DFT results

Compound & Space group & measured & Method & Frequency of the strongest Raman-active phonon [cm^-1] & % of total integrated Raman intensity in the dominant peak & Raman scattering efficiency of the most intense mode [×10⁻⁹ per cm per sr] & Combined scattering efficiency of all Raman-active modes [×10⁻⁹ per cm per sr] & Average electronic contribution to the dielectric constant \\
\hline
Cu$_{2}$CdSiSe$_{2}$S$_{2}$ & C2, monoclinic & - & r2SCAN & 302 & 31 & 3000 & 9600 & 7.55 \\
4H-tin diselenide & P6$_{3}$mc, hexagonal & SnSe2 (P-3m1): electronic permittivity = 10.7 (in the basal plane, infrared reflectivity) & r2SCAN+rVV10 and r2SCAN & 188 & 98 & 25000 & 25000 & 9.15 \\
GeAsP & C2, monoclinic & - & r2SCAN+rVV10 and r2SCAN & 216 & 52 & 13000 & 26000 & 8.82 \\
Ag$_{2}$GaBSe$_{4}$ & I-4, tetragonal & - & r2SCAN & 180 & 42 & 3400 & 8200 & 7.96 \\
Ca$_{2}$LaNbO$_{6}$ & R3, rhombohedral & - & r2SCAN & 723 & 13 & 110 & 830 & 4.15 \\
2H-copper scandium oxide & - & - & r2SCAN & 409 & 39 & 150 & 380 & 5.50 \\
LiP$_{5}$ & Pna2$_{1}$, orthorhombic & - & r2SCAN & 396 & 22 & 3100 & 14000 & 9.45 \\
ordered MgTe$_{0.5}$S$_{0.5}$ & R3m, rhombohedral & - & r2SCAN+rVV10 and r2SCAN & 266 & 36 & 95 & 260 & 4.50 \\
Ag$_{3}$SiF$_{7}$ & Cm, monoclinic & - & r2SCAN & 75 & 26 & 64 & 240 & 2.83 \\
Cs$_{2}$H$_{6}$TeO$_{6}$Cl$_{2}$ & P2$_{1}$/c, monoclinic & - & r2SCAN & 630 & 25 & 120 & 480 & 2.60 \\
γ-Ca2SiO4 & Pnma & - & r2SCAN & 811 & 34 & 27 & 80 & 2.82 \\
yttrium orthosilicate & Pnma, orthorhombic & Y2SiO5 (C2/c): electronic permittivity = 3.12 (middle principal value, infrared generalized ellipsometry) & r2SCAN & 429 & 13 & 20 & 150 & 3.53 \\
PrP$_{3}$O$_{9}$·3H$_{2}$O & P-6, hexagonal & - & r2SCAN & 3683 & 14 & 41 & 300 & 2.52 \\
CuMg$_{2}$InS$_{4}$ & I-42m, tetragonal & - & r2SCAN & 275 & 40 & 2900 & 7200 & 5.42 \\
Te2Se & R3m & - & r2SCAN+rVV10 and r2SCAN & 135 & 56 & 200000 & 350000 & 22.41 \\
Sr₆BiAl(BO₃)₆ & R3̄ & - & r2SCAN & 946 & 18 & 25 & 140 & 3.18 \\